Computed values

In experiments on NH4NO3 (P42), the volume is 8.65 Å³/atom (123 K, diffraction). With optB86b-vdW, we obtain for NH4NO3 (Cmm2, orthorhombic) a volume of 8.9 Å³/atom.

With PET-OMAD-S+D3(BJ) (machine-learned potential), we obtain for ordered Ge0.5Si0.5C (R3m, rhombohedral) (under biaxial strain of +2% in the (0001) plane) a volume of 11.7 Å³/atom.